DFT results

2H-PbI2 in P-3m1, sheet, 3 layers by PBE+D3(BJ) -> energy of cleavage 0.21 J/m2
wurtzite AlN in P6_3mc, +1% biaxial strain parallel to (0001), zero out-of-plane strain by PBEsol -> average nearest-neighbor distance 1.907 Å, shortest center-to-vertex distance in the N coordination polyhedron 1.907 Å, maximum first-shell N–neighbour separation r_max 1.913 Å
TbHg6Tl in Fm-3m by r²SCAN (remark: 4f levels left out) -> calculated electronic band gap 0.00 eV
Nb2ZnC in P6_3/mmc by r²SCAN -> ρ 7.52 g/cm³, atomization energy per atom 5.92 eV atom⁻¹, total DOS at the Fermi energy 0.30 per eV per atom
SrPbLu2O6 in R3 by HSE06 -> calculated electronic band gap 3.60 eV
defect chalcopyrite ZnAl2Se4 by LDA -> calculated electronic band gap 2.22 eV; vs measured: band gap = 3.52 eV (13 K, optical energy gap)
fluorite-type PtGa2, biaxially strained by -3% in the (110) plane by r²SCAN (remark: doubtful) -> strain energy per atom 16.87 meV/atom
Mg3NF3 in Pm-3m, biaxially strained by +2.4% in the (111) plane by GLLB-SC -> calculated electronic band gap 6.67 eV
B2 TiRu, +1% biaxial strain parallel to (001), zero out-of-plane strain by MACE-MPA-0 (machine-learned potential) -> strain energy per atom 4.866 meV/atom, direction-averaged in-plane stress σip (positive for tension) 5.202 GPa
zincblende InSb in F-43m by LAK -> cell volume per atom 37.6 Å³/atom; vs measured: volume = 34.12 Å³/atom (diffraction)
Sc4Rh7Ge6 in Im-3m by r²SCAN -> cell volume per atom 15.8 Å³/atom
EuTl2 in P6_3/mmc by LDA -> largest on-site spin moment 6.791 μ_B
rocksalt CaO, biaxially strained by +2.4% in the (001) plane by r²SCAN -> orientationally averaged effective hole mass (harmonic average) 0.894 mₑ, strain energy per atom 11.23 meV/atom, direction-averaged in-plane stress σip (positive for tension) 5.401 GPa
Na2Bi2O3Se in Imm2 by PBE+D3(BJ) -> orientationally averaged effective hole mass (harmonic average) 0.854 mₑ
NaHfSe2 in P-3m1, wavelength: 633, thickness: 10 by r²SCAN -> minimum plasma energy over polarizations 2.02 eV, spectral width of the transparent region above the lowest plasmon frequency 0.46 eV, 633 nm reflectivity 10 %, −Re(ε)/Im(ε) at a wavelength of 633 nm 0.00, L* colour parameter 51, a* -12
Tl2PbSb2O5 in Imm2 by vdW-DF-cx -> ρ 7.98 g/cm³, decomposition energy ΔEd (compound minus competing phases) 81 meV/atom